With PBEsol + spin-orbit coupling, we obtain for cubic Laves phase Ir2Lu a plasma frequency ω_p of 2.3 eV, an rms Fermi velocity of 0.20 ×10⁶ m/s, a Fermi-level density of states g(E_F) summed over spin of 0.84 per eV per atom, a λ_e-ph of 0.55, a transport EPC parameter of 0.62 and a λ_tr-weighted median phonon energy of 12 meV.
With r2SCAN, we obtain for GeS4Sc5 (space group I4/m, tetragonal) an a-axis plasma energy of 4.6 eV and a c-axis plasma frequency of 5.2 eV.
When Au (Fm-3m) is measured, the plasma energy is 9.03 eV and the plasma energy is 9.03 eV (Drude fit by eye to infrared optical constants). With PBEsol + spin-orbit coupling, we obtain for 4H-Au (space group P63/mmc) an a-axis plasma energy of 8.4 eV and a c-axis plasma frequency of 8.2 eV.
Calculations on Heusler MgNi2Sb with PBEsol + spin-orbit coupling yield a plasma frequency ω_p of 5.6 eV, an rms Fermi velocity of 0.64 ×10⁶ m/s, a Fermi-level density of states g(E_F) summed over spin of 0.42 per eV per atom, a λ_e-ph of 0.54, a transport EPC parameter of 0.62 and a λ_tr-weighted median phonon energy of 8.7 meV.